Benchmark for alpha′-Ga2S3 (Cc)

Cohesive energy. Calculations give 3.49 eV/atom with the RPA on formation and cohesion (on PBEsol's orbitals), 3.72 eV/atom with DFT-r2SCAN, 3.58 eV/atom with the RPA on formation and cohesion (on r2SCAN's orbitals), 3.56 eV/atom with DFT-PBE and 3.87 eV/atom with r2SCAN+rVV10. In the lab it is 3.92 eV per atom (heats of formation).

Heat capacity at 300 K. Calculations give 111.7 J/(K mol Ga2S3) with DFT-PBEsol, 111 J/(K mol Ga2S3) with DFT-r2SCAN and 112.6 J/(K mol Ga2S3) with PET-OMAD-S (machine-learned potential). Experiment gives 112.6 J/(mol K) (heat capacity, monoclinic ordered metal-deficient zinc blende, powder, 298 K, Tian-Calvet and relaxation calorimetry), 25 cal/(mol K) (heat capacity, 298 K) and 24.999 cal/(mol K) (heat capacity, 298 K).

Formation energy. Calculations give -0.689 eV/atom with DFT-PBEsol, -0.788 eV/atom with PET-OMAD-S+D3(BJ) (machine-learned potential), -0.813 eV/atom with DFT-r2SCAN, -0.843 eV/atom with r2SCANh, -0.791 eV/atom with WC, -0.702 eV/atom with rev-vdW-DF2, -0.722 eV/atom with revPBE+D3, -0.671 eV/atom with DFT-PBE, -0.681 eV/atom with MACE-MPA-0 (machine-learned potential), -0.8 eV/atom with PBE0, -0.755 eV/atom with DFT (LDA), -0.788 eV/atom with DFT-HSE06, -0.771 eV/atom with SCAN and -0.85 eV/atom with the RPA on formation and cohesion (on r2SCAN's orbitals). Experiment gives -122.8 kcal/mol, or -1.065 eV/atom (formation enthalpy, 298 K) and -516.3 kJ/mol, or -1.07 eV/atom (formation enthalpy, 298 K).

Band gap. Calculations give 1.66 eV with DFT (LDA), 1.76 eV with DFT-PBEsol, 3.60 eV with GW (G0W0 from HSE06), 2.96 eV with DFT-HSE06, 3.21 eV with GLLB-SC, 1.58 eV with optB88-vdW, 3.00 eV with r2SCANh, 2.33 eV with DFT-r2SCAN, 3.37 eV with GW (G0W0 from r2SCAN), 3.62 eV with PBE0, 2.29 eV with SCAN+rVV10, 2.31 eV with MS2, 2.38 eV with r2SCAN+D3 and 3.51 eV with an optimally tuned hybrid with spin-orbit coupling. Measurements give 3.2 eV, 3.4 eV, 2.8 eV and 3.05 eV (monoclinic, single crystal, 300 K, thermoreflectance).

Entropy at 300 K. Calculations give 139.8 J/(K mol Ga2S3) with DFT-r2SCAN, 143.8 J/(K mol Ga2S3) with DFT-PBEsol and 145 J/(K mol Ga2S3) with PET-OMAD-S (machine-learned potential). Experiment gives 142.8 J/(mol K) (standard entropy, monoclinic ordered metal-deficient zinc blende, powder, 298 K, integration of measured heat capacity).

Volume. Calculations give 21.33 Å³/atom with PET-OMat-S+D3(BJ) (machine-learned potential), 23.91 Å³/atom with revPBE, 21.98 Å³/atom with r2SCAN-L, 22.56 Å³/atom with SevenNet-0 (machine-learned potential), 21.34 Å³/atom with DFT-PBEsol, 21.9 Å³/atom with PET-MAD-S 1.6 (machine-learned potential), 21.3 Å³/atom with vdW-DF-cx, 22.3 Å³/atom with DFT-HSE06, 22.24 Å³/atom with PBE0, 22.87 Å³/atom with DFT-PBE, 21.97 Å³/atom with DFT-r2SCAN, 20.45 Å³/atom with DFT (LDA), 21.33 Å³/atom with PET-OMAD-S (machine-learned potential) and 24.57 Å³/atom with BLYP. Experiment gives 21.34 Å³/atom (294 K, diffraction).